rhombohedral caesium gadolinium sulfate (CsGd(SO4)2) [R32, #155] | r²SCAN shifted to the HSE06 gap | refractive index n (λ → ∞) 1.54 | high-frequency relative permittivity 2.36 | index of refraction at 589 nm 1.55 | optical anisotropy Δn in the long-wavelength limit 0.015 | optical anisotropy Δn (589 nm) 0.015 | Abbe coefficient 92
orthorhombic ZrScNaO4 [Pmc2_1, #26] | r²SCAN shifted to the HSE06 gap | refractive index n (λ → ∞) 1.94 | high-frequency relative permittivity 3.77 | index of refraction at 589 nm 1.98 | optical anisotropy Δn in the long-wavelength limit 0.081 | optical anisotropy Δn (589 nm) 0.085 | Abbe coefficient 39
CsLaPo2 [R-3m] | r²SCAN+rVV10 shifted to the HSE06 gap | refractive index n (λ → ∞) 2.54 | high-frequency relative permittivity 6.46 | index of refraction at 589 nm 2.93 | optical anisotropy Δn in the long-wavelength limit 0.138 | optical anisotropy Δn (589 nm) 0.283 | optical absorption edge at 1 μm⁻¹ (direct transitions only) 2.50 eV
tetragonal KFr3Te2 [P-4m2, #115] | r²SCAN+rVV10 shifted to the HSE06 gap | refractive index n (λ → ∞) 1.96 | high-frequency relative permittivity 3.85 | index of refraction at 589 nm 2.11 | optical anisotropy Δn in the long-wavelength limit 0.002 | optical anisotropy Δn (589 nm) 0.004 | optical absorption edge at 1 μm⁻¹ (direct transitions only) 2.69 eV
monoclinic InCsP2Se7 [C2, #5] | r²SCAN+rVV10 shifted to the HSE06 gap | refractive index n (λ → ∞) 2.47 | high-frequency relative permittivity 6.08 | index of refraction at 589 nm 2.72 | optical anisotropy Δn in the long-wavelength limit 0.110 | optical anisotropy Δn (589 nm) 0.209 | optical absorption edge at 1 μm⁻¹ (direct transitions only) 2.51 eV
orthorhombic MgNiFeO9P2 [Pnma, #62] | r²SCAN+U shifted to the HSE06 gap | refractive index n (λ → ∞) 2.46 | high-frequency relative permittivity 6.07 | index of refraction at 589 nm 1.32 | optical anisotropy Δn in the long-wavelength limit 0.347 | optical anisotropy Δn (589 nm) 0.392 | optical absorption edge at 1 μm⁻¹ (direct transitions only) 1.27 eV
tetragonal lead zirconate titanate 50/50 (Pb2ZrTiO6) [P4mm, #99] | r²SCAN shifted to the HSE06 gap | refractive index n (λ → ∞) 2.36 | high-frequency relative permittivity 5.58 | index of refraction at 589 nm 2.45 | optical anisotropy Δn in the long-wavelength limit 0.003 | optical anisotropy Δn (589 nm) 0.008 | Abbe coefficient 21; vs experimental value: PbZr0.5Ti0.5O3 (alloy, P4mm): refractive index 2.54 (film, ellipsometry at 633 nm); PbZr0.5Ti0.5O3 (perovskite, P4mm): electronic permittivity 5.64 (film, spectroscopic ellipsometry)
trigonal IrZnTeO6 [P-31c, #163] | r²SCAN shifted to the HSE06 gap | refractive index n (λ → ∞) 2.89 | high-frequency relative permittivity 8.37 | optical anisotropy Δn in the long-wavelength limit 0.959 | optical anisotropy Δn (589 nm) 0.622 | optical absorption edge at 1 μm⁻¹ (direct transitions only) 1.42 eV
rhombohedral Cr3Mg2YS8 [R-3m, #166] | r²SCAN shifted to the HSE06 gap | refractive index n (λ → ∞) 2.48 | high-frequency relative permittivity 6.17 | index of refraction at 589 nm 2.67 | optical anisotropy Δn in the long-wavelength limit 0.064 | optical anisotropy Δn (589 nm) 0.090 | optical absorption edge at 1 μm⁻¹ (direct transitions only) 2.78 eV
CsLuCdTe3 [Cmcm] | r²SCAN+rVV10 shifted to the HSE06 gap | refractive index n (λ → ∞) 2.53 | high-frequency relative permittivity 6.43 | index of refraction at 589 nm 2.78 | optical anisotropy Δn in the long-wavelength limit 0.179 | optical anisotropy Δn (589 nm) 0.260 | optical absorption edge at 1 μm⁻¹ (direct transitions only) 2.49 eV
monoclinic C4H7N3O5S [Cc, #9] | r²SCAN+rVV10 shifted to the HSE06 gap | refractive index n (λ → ∞) 1.69 | high-frequency relative permittivity 2.87 | index of refraction at 589 nm 1.73 | optical anisotropy Δn in the long-wavelength limit 0.365 | optical anisotropy Δn (589 nm) 0.412 | Abbe coefficient 28
HgInVCl6 [C2] | r²SCAN+U+rVV10 shifted to the HSE06 gap | refractive index n (λ → ∞) 1.90 | high-frequency relative permittivity 3.61 | index of refraction at 589 nm 1.86 | optical anisotropy Δn in the long-wavelength limit 0.113 | optical anisotropy Δn (589 nm) 0.075 | optical absorption edge at 1 μm⁻¹ (direct transitions only) 1.38 eV
monoclinic BaAgS2O8 [C2/m, #12] | r²SCAN shifted to the HSE06 gap | refractive index n (λ → ∞) 1.84 | high-frequency relative permittivity 3.40 | index of refraction at 589 nm 2.28 | optical anisotropy Δn in the long-wavelength limit 0.405 | optical anisotropy Δn (589 nm) 1.291 | optical absorption edge at 1 μm⁻¹ (direct transitions only) 2.28 eV
Ra2BiTaO6 [C2/m] | r²SCAN shifted to the HSE06 gap | refractive index n (λ → ∞) 2.20 | high-frequency relative permittivity 4.84 | index of refraction at 589 nm 2.27 | optical anisotropy Δn in the long-wavelength limit 0.003 | optical anisotropy Δn (589 nm) 0.002 | Abbe coefficient 23
monoclinic Li2BiCO7P [P2_1, #4] | r²SCAN shifted to the HSE06 gap | refractive index n (λ → ∞) 1.77 | high-frequency relative permittivity 3.12 | index of refraction at 589 nm 1.80 | optical anisotropy Δn in the long-wavelength limit 0.096 | optical anisotropy Δn (589 nm) 0.104 | Abbe coefficient 34
triclinic C15H19ClO3 [P-1, #2] | r²SCAN+rVV10 shifted to the HSE06 gap | refractive index n (λ → ∞) 1.66 | high-frequency relative permittivity 2.74 | index of refraction at 589 nm 1.69 | optical anisotropy Δn in the long-wavelength limit 0.228 | optical anisotropy Δn (589 nm) 0.263 | Abbe coefficient 30
trigonal URbCsCl6 [P-31c, #163] | r²SCAN+U shifted to the HSE06 gap | refractive index n (λ → ∞) 1.61 | high-frequency relative permittivity 2.58 | index of refraction at 589 nm 1.63 | optical anisotropy Δn in the long-wavelength limit 0.018 | optical anisotropy Δn (589 nm) 0.019 | Abbe coefficient 37
monoclinic C14H9ClN4O2 [P2_1, #4] | r²SCAN+rVV10 shifted to the HSE06 gap | refractive index n (λ → ∞) 1.84 | high-frequency relative permittivity 3.39 | index of refraction at 589 nm 1.91 | optical anisotropy Δn in the long-wavelength limit 0.461 | optical anisotropy Δn (589 nm) 0.530 | Abbe coefficient 17
monoclinic BiDyTl2Se4 [P2/m, #10] | r²SCAN+rVV10 shifted to the HSE06 gap | refractive index n (λ → ∞) 3.30 | high-frequency relative permittivity 10.9 | index of refraction at 589 nm 4.11 | optical anisotropy Δn in the long-wavelength limit 0.132 | optical anisotropy Δn (589 nm) 0.238 | optical absorption edge at 1 μm⁻¹ (direct transitions only) 1.74 eV
trigonal Pb2BaCs3Cl9 [P-3m1, #164] | r²SCAN+rVV10 shifted to the HSE06 gap | refractive index n (λ → ∞) 1.76 | high-frequency relative permittivity 3.09 | index of refraction at 589 nm 1.81 | optical anisotropy Δn in the long-wavelength limit 0.008 | optical anisotropy Δn (589 nm) 0.009 | Abbe coefficient 22
IrSI [Pmmn] | r²SCAN+rVV10 shifted to the HSE06 gap | refractive index n (λ → ∞) 3.46 | high-frequency relative permittivity 12.0 | optical anisotropy Δn in the long-wavelength limit 1.508 | optical anisotropy Δn (589 nm) 0.400 | optical absorption edge at 1 μm⁻¹ (direct transitions only) 1.07 eV | calculated energy difference ΔE (absorption onset minus band gap) 0.10 eV
orthorhombic Bi2FrCl7 [Cmmm, #65] | r²SCAN shifted to the HSE06 gap with spin–orbit coupling | refractive index n (λ → ∞) 2.21 | high-frequency relative permittivity 4.87 | index of refraction at 589 nm 2.68 | optical anisotropy Δn in the long-wavelength limit 0.169 | optical anisotropy Δn (589 nm) 0.769 | optical absorption edge at 1 μm⁻¹ (direct transitions only) 2.09 eV
monoclinic TiYO3F [C2/m, #12] | r²SCAN shifted to the HSE06 gap | refractive index n (λ → ∞) 1.91 | high-frequency relative permittivity 3.63 | index of refraction at 589 nm 1.95 | optical anisotropy Δn in the long-wavelength limit 0.044 | optical anisotropy Δn (589 nm) 0.050 | Abbe coefficient 32
cubic WNaRb2F6 [Fm-3m, #225] | r²SCAN+U shifted to the HSE06 gap | refractive index n (λ → ∞) 1.53 | high-frequency relative permittivity 2.33 | index of refraction at 589 nm 1.54 | Abbe coefficient 70 | optical absorption edge at 1 μm⁻¹ (direct transitions only) 6.57 eV | calculated energy difference ΔE (absorption onset minus band gap) 3.35 eV
triclinic Na2MnU2(C2O4)6·4H2O [P-1, #2] | r²SCAN+U shifted to the HSE06 gap | refractive index n (λ → ∞) 1.67 | high-frequency relative permittivity 2.78 | index of refraction at 589 nm 1.69 | optical anisotropy Δn in the long-wavelength limit 0.074 | optical anisotropy Δn (589 nm) 0.085 | Abbe coefficient 33
monoclinic V3SCl7 [Cm, #8] | r²SCAN+U+rVV10 shifted to the HSE06 gap | refractive index n (λ → ∞) 2.10 | high-frequency relative permittivity 4.41 | index of refraction at 589 nm 2.23 | optical anisotropy Δn in the long-wavelength limit 0.217 | optical anisotropy Δn (589 nm) 0.330 | optical absorption edge at 1 μm⁻¹ (direct transitions only) 2.58 eV
rhombohedral CaSrLi2Br6 [R3, #146] | r²SCAN+rVV10 shifted to the HSE06 gap | refractive index n (λ → ∞) 1.78 | high-frequency relative permittivity 3.19 | index of refraction at 589 nm 1.82 | optical anisotropy Δn in the long-wavelength limit 0.011 | optical anisotropy Δn (589 nm) 0.012 | Abbe coefficient 35
orthorhombic CoRb3O4 [Imm2, #44] | r²SCAN+U shifted to the HSE06 gap | refractive index n (λ → ∞) 1.82 | high-frequency relative permittivity 3.31 | index of refraction at 589 nm 1.91 | optical anisotropy Δn in the long-wavelength limit 0.011 | optical anisotropy Δn (589 nm) 0.012 | Abbe coefficient 9.9
GaI2Cl [P-1] | r²SCAN+rVV10 shifted to the HSE06 gap | refractive index n (λ → ∞) 1.98 | high-frequency relative permittivity 3.94 | index of refraction at 589 nm 2.06 | optical anisotropy Δn in the long-wavelength limit 0.187 | optical anisotropy Δn (589 nm) 0.230 | Abbe coefficient 17
TlPbMn2Cl8 [P-3] | r²SCAN+U+rVV10 shifted to the HSE06 gap | refractive index n (λ → ∞) 2.63 | high-frequency relative permittivity 6.91 | index of refraction at 589 nm 1.69 | optical anisotropy Δn in the long-wavelength limit 0.492 | optical anisotropy Δn (589 nm) 0.246 | optical absorption edge at 1 μm⁻¹ (direct transitions only) 0.72 eV
monoclinic C4H12Br4PtS2 [P2_1/c, #14] | r²SCAN+rVV10 shifted to the HSE06 gap | refractive index n (λ → ∞) 2.04 | high-frequency relative permittivity 4.18 | index of refraction at 589 nm 2.18 | optical anisotropy Δn in the long-wavelength limit 0.073 | optical anisotropy Δn (589 nm) 0.122 | Abbe coefficient 8.2
triclinic C15H18O2 [P-1, #2] | r²SCAN+rVV10 shifted to the HSE06 gap | refractive index n (λ → ∞) 1.73 | high-frequency relative permittivity 2.99 | index of refraction at 589 nm 1.78 | optical anisotropy Δn in the long-wavelength limit 0.297 | optical anisotropy Δn (589 nm) 0.351 | Abbe coefficient 17